Calculated properties

We ran DFT-r2SCAN on HfNiSi3 (Cmmm, No. 65) and found that its near-Fermi-level density of states (DOS, window half-width ≈ 0.2 eV) is 0.176 states/eV per atom.

When U2Fe2Ga (P4/mbm, No. 127) is calculated with PBEsol+SOC, the near-Fermi-level density of states (DOS, window half-width ≈ 0.2 eV) is 1.362 states/eV per atom.

When Mn6NiBi2 (P-62m) (-2% biaxial strain in the (10-10) plane) is calculated with HSE03, the near-Fermi-level density of states (DOS, window half-width ≈ 0.2 eV) is 0.203 states/eV per atom, the highest spin moment of any atom is 4.479 μ_B, the strain energy Es is 3.517 meV per atom and the mean biaxial stress (tension positive) is -1.463 GPa.

We ran vdW-DF-cx on TaW3 (Cmcm, No. 63) and found that its near-Fermi-level density of states (DOS, window half-width ≈ 0.2 eV) is 0.369 states/eV per atom.

When beta-elemental tin (-2% (110) biaxial strain) is calculated with DFT-PBEsol, the near-Fermi-level density of states (DOS, window half-width ≈ 0.2 eV) is 0.461 states/eV per atom, the ⟨vF⟩ is 13.05 10⁵ m/s, the directionally averaged bare plasma frequency is 9.325 eV, the direction-averaged resistivity scaling figure of merit (ρ0λ) is 8.047 10⁻¹⁶ Ω m², the strain energy Es is 7.317 meV per atom and the mean biaxial stress (tension positive) is -2.111 GPa.

We ran HISS on Sr2TiOsO6 (Fm-3m) and found that its near-Fermi-level density of states (DOS, window half-width ≈ 0.2 eV) is 0.464 states/eV per atom.

We ran DFT-PBEsol on Zr4IrRhCo2 (Amm2, No. 38) and found that its near-Fermi-level density of states (DOS, window half-width ≈ 0.2 eV) is 0.526 states/eV per atom.

When Hf2CN (I41/amd) is calculated with LAK, the near-Fermi-level density of states (DOS, window half-width ≈ 0.2 eV) is 0.202 states/eV per atom.

We ran DFT-HSE06 on Ti2NiAg (P4mm, No. 99) and found that its near-Fermi-level density of states (DOS, window half-width ≈ 0.2 eV) is 0.458 states/eV per atom and its ⟨vF⟩ is 4.556 10⁵ m/s.

When L12-ordered Fe3Pt (+2.4% biaxial strain parallel to (110), zero out-of-plane strain) is calculated with LDA (VWN), the near-Fermi-level density of states (DOS, window half-width ≈ 0.2 eV) is 1.207 states/eV per atom, the ⟨vF⟩ is 2.888 10⁵ m/s, the spin polarization near the Fermi level is -63.53 % and the highest spin moment of any atom is 2.763 μ_B. Experiment gives unstrained Fe3Pt (ordered fcc, Pm-3m) an ordered moment of 2.7 μB (for Fe).

We ran WC on In2Ge5 (R-3m, No. 166) (remark: doubtful) and found that its near-Fermi-level density of states (DOS, window half-width ≈ 0.2 eV) is 0.432 states/eV per atom.

When Hf2AuAl (I4/mmm, No. 139) is calculated with DFT (LDA), the near-Fermi-level density of states (DOS, window half-width ≈ 0.2 eV) is 0.873 states/eV per atom and the ⟨vF⟩ is 4.326 10⁵ m/s.

We ran MGGAC on Y5P4Sb (R-3m, No. 166) and found that its near-Fermi-level density of states (DOS, window half-width ≈ 0.2 eV) is 0.125 states/eV per atom.

We ran DFT-HSE06 on hexagonal close-packed lutecium (+1% (11-20) biaxial strain) and found that its near-Fermi-level density of states (DOS, window half-width ≈ 0.2 eV) is 1.590 states/eV per atom, its ⟨vF⟩ is 3.104 10⁵ m/s, its strain energy Es is 1.347 meV per atom and its mean biaxial stress (tension positive) is 0.695 GPa.

When Ta3Nb4 (I4/mmm, No. 139) (+1.5% biaxial strain parallel to (110), zero out-of-plane strain) is calculated with DFT-HSE06, the near-Fermi-level density of states (DOS, window half-width ≈ 0.2 eV) is 1.190 states/eV per atom, the strain energy Es is 9.791 meV per atom and the mean biaxial stress (tension positive) is 5.634 GPa.

We ran HISS on Rh2AuAl (P4/mmm) and found that its near-Fermi-level density of states (DOS, window half-width ≈ 0.2 eV) is 0.649 states/eV per atom and its ⟨vF⟩ is 4.136 10⁵ m/s.

When LaSc3S4 (Pm-3m, No. 221) (-0.75% (001) biaxial strain) is calculated with HSE12, the near-Fermi-level density of states (DOS, window half-width ≈ 0.2 eV) is 0.426 states/eV per atom, the strain energy Es is 1.881 meV per atom and the mean biaxial stress (tension positive) is -2.058 GPa.

We ran WC+SOC on tetragonal VIr and found that its near-Fermi-level density of states (DOS, window half-width ≈ 0.2 eV) is 1.119 states/eV per atom and its ⟨vF⟩ is 4.226 10⁵ m/s.

We ran r2SCAN+rVV10 on CaFeO3 (calcium ferrate(IV)) (Pm-3m, No. 221) (constrained to the BaFeO3 lattice) and found that its near-Fermi-level density of states (DOS, window half-width ≈ 0.2 eV) is 0.120 states/eV per atom, its spin polarization near the Fermi level is 72.22 % and its highest spin moment of any atom is 3.448 μ_B. As measured, CaFeO3 (Pnma) has an ordered moment of 3.5 μB (for Fe, the larger of two Fe moments, in a spiral model, at 15 K, by neutron diffraction, on a powder).

When LaAgAu2 (I4/mmm, No. 139) is calculated with vdW-DF-C09, the near-Fermi-level density of states (DOS, window half-width ≈ 0.2 eV) is 0.417 states/eV per atom and the ⟨vF⟩ is 6.713 10⁵ m/s.

We ran DFT-r2SCAN on CuGeSbTe (R3m, No. 160) and found that its near-Fermi-level density of states (DOS, window half-width ≈ 0.2 eV) is 0.178 states/eV per atom and its ⟨vF⟩ is 5.012 10⁵ m/s.

We ran optB88-vdW on Sc2NiAlO6 (R3) and found that its near-Fermi-level density of states (DOS, window half-width ≈ 0.2 eV) is 0.424 states/eV per atom, its spin polarization near the Fermi level is 100 % and its highest spin moment of any atom is 0.754 μ_B.

We ran DFT-HSE06 on the Zr2PtGe2 (1 0 0) surface (P4/mbm, No. 127) (slab thickness = 13.1 Å) and found that its near-Fermi-level density of states (DOS, window half-width ≈ 0.2 eV) is 0.362 states/eV per atom.

We ran DFT-PBEsol on HfZr3Pt2N2 (P3m1, No. 156) and found that its near-Fermi-level density of states (DOS, window half-width ≈ 0.2 eV) is 0.787 states/eV per atom, its polycrystalline shear modulus in the Voigt-Reuss-Hill approximation is 58.86 GPa, its isotropic Young's modulus in the Voigt–Reuss–Hill (VRH) scheme is 160.7 GPa, its elastic constant C11 is 237.8 GPa, its elastic constant C12 is 153.8 GPa and its elastic constant C13 is 177.3 GPa.